TlSbTeSe (space group P21/m) by HSE06 => computed least direct gap 1.10 eV
Cs2PdCl2F4 (space group I4/mmm) by r²SCAN => computed band gap 1.8 eV
PdAuSn (space group I4/mmm), with the lattice vectors of CuAuSn by WC => density of states within about 0.2 eV of the Fermi level 0.436 states/eV per atom
Ca2NiFeO6 (space group R-3) by r2SCAN+U => density 4.63 g/cm³, energy above competing phases 45 meV/atom, states at Fermi level 0.16 per eV per atom
cubic lithium antimonide, uniaxial strain ∥ [111]: -0.75% by MACE-MPA-0 (machine-learned potential) => volume 18 Å³ per atom [measured: unstrained Li3Sb (Fm-3m): volume 17.64 Å³/atom (diffraction)]
Ta2O5 (space group Cmmm), +0.5% biaxial strain in the (001) plane by PBEsol => lattice constant a 3.865 Å, lattice constant b 13.08 Å, lattice constant c 3.863 Å, density 7.513 g/cm³, mean distance to the nearest neighbour 1.943 Å, shortest distance from Ta to its first shell of neighbours 1.912 Å [measured: unstrained Ta2O5 (rhombic): density 8.2 g/cm³]
monoclinic NbTe2 (space group C2/m) by r²SCAN => formation energy -0.5 eV per atom
LiBa4Sb3O12 (space group Im-3m) by r²SCAN => volume 14 Å³ per atom
LuRuB2 (space group Pnma), wavelength: 633, thickness: 10 by r²SCAN => least plasma energy over polarisations 2.12 eV, reflectance at 633 nm 51 %, plasmonic quality −ε1/ε2 at 633 nm 0.00, lightness L* 77, redness a* -3, yellowness b* 9
Ti2ReC3 (space group P63/mmc) by r²SCAN => computed band gap 0.0 eV
BaNi2F6 (space group P-31m) by r2SCAN+rVV10 => computed least direct gap 3.31 eV
LaI5 (space group P21/m) by r2SCAN+rVV10 => density 5.28 g/cm³, cohesive energy 3.09 eV/atom